We ran HSE06 on MgZrN₂ (I4₁/amd, #141) and found that its BTE-calculated a-axis lattice thermal conductivity κL at T = 300 K at the HSE06 level is 13.56 W/mK, its lattice thermal conductivity along the b axis at 300 K from the Boltzmann transport equation with HSE06 is 13.56 W/mK, its c-axis lattice thermal conductivity at 300 K from the Boltzmann transport equation with HSE06 is 11.03 W/mK, its phonon mean-free-path at a normalised accumulated thermal conductivity of 0.5 at 300 K (Peierls–Boltzmann equation, HSE06) is 107.1 nm, its direction-averaged LTC in the isotopically pure limit at 300 K (phonon BTE at the HSE06 level) is 12.99 W/mK and its four-phonon scattering rate normalized to the total rate for heat-carrying phonons at 300 K (BTE at the HSE06 level) is 10.0 %.
When HgZnCdSe₃ (Cc, #9) (under uniaxial strain of +2% in the [010] direction, other dimensions fixed) is calculated with Stillinger-Weber (force field), the frequency of the lowest Γ-point optical mode (negative values denote imaginary frequencies) is 59.76 cm-1.
When Si_Bi in anti-K2NiF4-type Ca₄Bi₂O is calculated with a hydrogen-like model (on r2SCAN+rVV10's band mass) (remark: a hydrogen-like estimate), the EA − EV is 0.01 eV and the depth of the deepest CTL from the closest band edge is 0.01 eV.
We ran HSE06 on a configurationally random alloy of LuₓTb₁₋ₓVO₄ (x = 0.75) (I4₁/amd, #141) (remark: 4f levels left out) and found that its theoretical band gap bowing parameter is 0.02 eV.
When Al₂CS (I-42d, #122) is calculated with r2SCAN-L, the mean ¹³C NMR chemical shielding is 117.6 ppm and the spread of ¹³C NMR shieldings across sites is 0 ppm.
We ran r2SCAN+U on Gd₂CuO₄ (I4/mmm, #139) and found that its shear elastic modulus is 70 GPa and its modulus of elasticity in tension is 182 GPa.
We ran r2SCAN+rVV10 on C16H14CdN6S4 (P-1) and found that its energy separation between the two highest valence bands is 0.01 eV.
When FeNbTe₃ (P2₁/m, #11) is calculated with r2SCAN+rVV10, the magnetization M is 0.00 Bohr magnetons per atom.
When PdCu5Si2 (Immm) is calculated with r2SCAN, the ε2^inter(3 eV) is 14 and the ε2^inter(5 eV) is 7.6.
We ran r2SCAN+rVV10 on LiTl₄Pa₃Se₈ (R-3m, #166) and found that its mean Bader charge on lithium atoms is 0.91 e, its mean Bader charge on thallium atoms is 0.55 e, its mean Bader charge on protactinium atoms is 2.00 e and its mean Bader charge on selenium atoms is -1.14 e.
We ran r2SCAN+rVV10 on C₁₀H₁₂F₆FeN₄O₆S₂ (P-1, #2) and found that its volume is 11.2 Å³ per atom. In experiments on it, the volume is 12.27 Å³/atom (173 K, diffraction).
When CaCo₂B₆ (Immm, #71) is calculated with r2SCAN, the real part of the dielectric function at 633 nm is -0.51 and the dielectric loss factor ε″ at 633 nm wavelength is 15.